Experiment gives Li5SbO5 (C2/m) a volume of 9.64 Å³/atom (diffraction). DFT (LDA) predicts that Li5SbO5 (C2/m) has a volume per atom of 9.6 Å^3/atom.

PET-MAD-S 1.6 (machine-learned potential) gives In2Ga3As2Sb3 (Imm2) a min. optical phonon freq. at Γ (imag. as negative) of 38.79 cm-1.

r²SCAN+rVV10 with HSE06 band edges predicts that F incorporated on the Se sublattice in As<sub>2</sub>SeS<sub>2</sub> (P2<sub>1</sub>/c, no. 14) has a donor level (+/0) above E<sub>v</sub> of 1.02 eV, a donor ionization energy (+/0) of 0.77 eV, an acceptor ionization energy (0/−) of 1.28 eV and an acceptor level (0/−) below E<sub>c</sub> of 0.51 eV.

When Fe2SiO4 (Pnma) is measured, the shear modulus is 50.7 GPa (295 K, Voigt-Reuss-Hill average of measured elastic constants), the Young's modulus is 141 GPa (296 K, from the bulk modulus and Poisson's ratio measured by Chung) and the Poisson's ratio is 0.336 (300 K, isotropic aggregate average, from elastic constants). When Fe2SiO4 (fayalite (olivine), Pnma) is measured, the density is 4.39 g/cm³. When Fe2SiO4 (γ (spinel), Fd-3m) is measured, the bulk modulus is 205 GPa (adiabatic, ultrasonic). r²SCAN+U predicts that Fe<sub>2</sub>SiO<sub>4</sub> (R-3, no. 148) has a shear elastic modulus of 65.8 GPa, an elastic modulus of 178 GPa, a Poisson's ratio (μ) of 0.35, a ρ of 4.82 g cm⁻³, a bulk modulus under hydrostatic loading of 200 GPa and an A^U of 0.05.

r²SCAN+U gives Mn<sub>3</sub>V(PO<sub>4</sub>)<sub>6</sub> (R3, no. 146) an average Bader volume per Mn atom of 6.5 Å3, an average Bader volume per V atom of 6.0 Å3, an average Bader volume per P atom of 2.8 Å3 and an average Bader volume per O atom of 14.8 Å3.

r²SCAN+rVV10 gives TlAgUSe<sub>3</sub> (Cmcm, no. 63) (temp. 300 K) a 50% quantile of the κ<sub>L</sub>-weighted phonon frequency distribution of 47 cm-1 and a 90% quantile of the κ<sub>L</sub>-weighted phonon frequency distribution of 118 cm-1.

r²SCAN+rVV10 predicts that C16H6CuN8 (P-1) has a heat of formation of 0.34 eV per atom.

PET-OMat (a learned potential that was trained on PBE), at its own relaxed structure and not DFT's predicts that Hf<sub>5</sub>Sn<sub>3</sub> (P6<sub>3</sub>/mcm, no. 193) has a heat of formation of -0.37 eV per atom.

DD-r²SCANH with spin-orbit coupling gives Pd<sub>2</sub>SeI<sub>2</sub> (I4<sub>1</sub>/amd, no. 141) an E<sub>g</sub>^dir − E<sub>g</sub> (DD-r2SCANH) of 0.27 eV.

Experiment gives K2O (cubic, Fm-3m) a density of 2.35 g/cm³ (298 K). HSE06+D3 gives K<sub>2</sub>O (P-3m1, no. 164) a computed lowest direct bandgap of 3.11 eV, a ρ of 2.42 g cm⁻³ and an E<sub>hull</sub> (compound itself excluded from the hull) of 122 meV atom⁻¹.

r²SCAN+D4 gives a neutral vacancy on the Al sublattice (site 2 of 2) in InAl<sub>2</sub>N<sub>3</sub> (R3, no. 146) (supercell of 24 atoms) a total magnetic moment per cell of 3 μB and a largest on-site spin moment of 0.625 μB.

r²SCAN+U gives GaMoF6 (R-3) a shear elastic modulus of 32 GPa and an elastic modulus of 74 GPa.

r²SCAN+U gives Np(SeO<sub>3</sub>)<sub>2</sub> (P2<sub>1</sub>/c, no. 14) a Np-projected spin moment magnitude from a calculation with spin-orbit coupling of 2.49 μB and a total spin magnetic moment with spin-orbit coupling of 2.86 μB per formula unit.

DFT (r2SCAN) predicts that BaCo<sub>2</sub>(AsO<sub>4</sub>)<sub>2</sub> (R-3, no. 148) has a bulk modulus of 67 GPa.

DFT (r2SCAN) predicts that WO<sub>3</sub>N<sub>2</sub>H<sub>4</sub> (P3<sub>2</sub>21, no. 154) has a r2SCAN band gap without spin-orbit coupling of 3.61 eV.

DFT (r2SCAN) gives the complex formed by N incorporated on the O sublattice and Sn incorporated on the In sublattice in InGaZnO<sub>4</sub> (P2/m, no. 10) (chemically ordered alloy) (remark: N_O–Sn_In(+5) may not be converged; N_O(+4) may not be converged) an E<sub>b</sub> for (N<sub>O</sub>–Sn<sub>In</sub>) (q = +5) from N<sub>O</sub> (q = +4) + Sn<sub>In</sub> (q = +1) (isolated defects minus complex) of -1.29 eV.

DFT (r2SCAN) predicts that ZrFeC (P-62m, no. 189) has a Fe–C nearest-neighbor distance of 2.16 angstrom and a Zr–C nearest-neighbor distance of 2.45 angstrom.

r²SCAN+rVV10 predicts that RbAgSe<sub>4</sub> (P2<sub>1</sub>2<sub>1</sub>2<sub>1</sub>, no. 19) has a B/G ratio of 1.81, a speed of sound (longitudinal) of 2.63 km s⁻¹, a shear sound velocity of 1.48 km s⁻¹, a mean sound speed of 1.65 km s⁻¹, a characteristic Debye temperature Θ of 161 K and a theoretical minimum κ<sub>L</sub> of 0.34 W/(m K).

r²SCAN+rVV10 predicts that K<sub>2</sub>SnGeBr<sub>6</sub> (R3, no. 146) has an energy above the convex hull of 42 meV atom⁻¹, an energy of cohesion of 3.03 eV per atom, a ρ of 3.53 g cm⁻³ and an E<sub>form</sub> (SOC) of -1.195 eV per atom.

DFT (PBEsol) predicts that HfTaWMo (Pmmm, no. 47) (remark: without LO-TO splitting) has a highest optical phonon frequency at Γ of 209 cm-1.

r²SCAN+rVV10 gives GaSnSe (R-3m, no. 166) a D(E<sub>F</sub>) with spin-orbit interaction of 0.17 per eV per atom.

BEEF-vdW predicts that Sc<sub>4</sub>AgNi<sub>2</sub>Zn (R-3m, no. 166) has a volume per atom of 17.9 Å^3/atom.

DFT (r2SCAN) predicts that Li<sub>2</sub>Cu<sub>2</sub>PuSe<sub>4</sub> (C2/m, no. 12) has an average Li Bader charge of 0.91 e, an average Cu Bader charge of 0.35 e, an average Pu Bader charge of 1.73 e and an average Se Bader charge of -1.06 e.

DFT (r2SCAN) gives V<sub>2</sub>Cu<sub>5</sub>Pd (C222, no. 21) (remark: not the ground state) a heat of formation of 0.05 eV per atom.

r²SCAN shifted to the HSE06 gap gives y-Y<sub>2</sub>Si<sub>2</sub>O<sub>7</sub> a direct absorption edge (α = 1 μm⁻¹) of 7.65 eV, a computed onset–gap separation (E<sub>onset</sub> − E<sub>gap</sub>) of 0.57 eV, a direct absorption edge (α = 10 μm⁻¹) of 7.95 eV, an absorption coefficient at 589 nm from direct transitions of 0.00 per μm and an ideal solar conversion efficiency of a 0.5 micron thick PV cell without phonon-assisted absorption of 0.0 %.

DFT (r2SCAN) predicts that Sr<sub>2</sub>AmRuO<sub>6</sub> (P2<sub>1</sub>/c, no. 14) has an Am-projected spin moment magnitude from a calculation with spin-orbit coupling of 4.54 μB, a Ru-projected spin moment magnitude from a calculation with spin-orbit coupling of 1.21 μB and a total spin magnetic moment with spin-orbit coupling of 2.84 μB per formula unit.

PBEsol+DMFT predicts that HfRu<sub>2</sub>In (Immm, no. 71) has a highest long-lived on-site d-electron moment in the paramagnetic (PM) phase of 0.141 μB, a maximum equal-time d-shell moment of 1.457 μB and a quasi-particle mass in units of the bare band mass of 1.153.

r²SCAN+rVV10 with HSE06 band edges predicts that a vacancy on the Te sublattice in CsHoCdTe<sub>3</sub> (Cmcm, no. 63) (8f site at (0, 0.38, 0.54)) (remark: further charges may be stable) has an emission FWHM at room temperature for electron capture in charge state +1 of 0.43 eV.

the study of doping limits (r²SCAN, against HSE06's band edges) predicts that corundum-type In<sub>2</sub>S<sub>3</sub> has a CBM energy minus n-type Fermi-level pinning energy of -1.08 eV, a p-type doping limit above the VBM of 0.73 eV and a lower of the two doping limits, each measured into the gap from its band edge of -1.08 eV.

hybrid DFT (HSE06) gives NaLiYCl<sub>5</sub> (C2/c, no. 15) a computed energy gap of 6.33 eV.

DFT (r2SCAN) gives NASICON-type RbTi<sub>2</sub>(PO<sub>4</sub>)<sub>3</sub> (temp. 300 K) a percentage ratio of third-order to harmonic forces under classical thermal sampling of 13, a percentage of the inverse lifetime of heat-carrying phonons due to four-phonon collisions of 20 and a 100 × κ<sub>C</sub>/(κ<sub>P</sub> + κ<sub>C</sub>) of 35.

DFT (r2SCAN) gives TmAgSn (P6<sub>3</sub>mc, no. 186) an average interband ε₂ between 800 and 2500 nm of 11.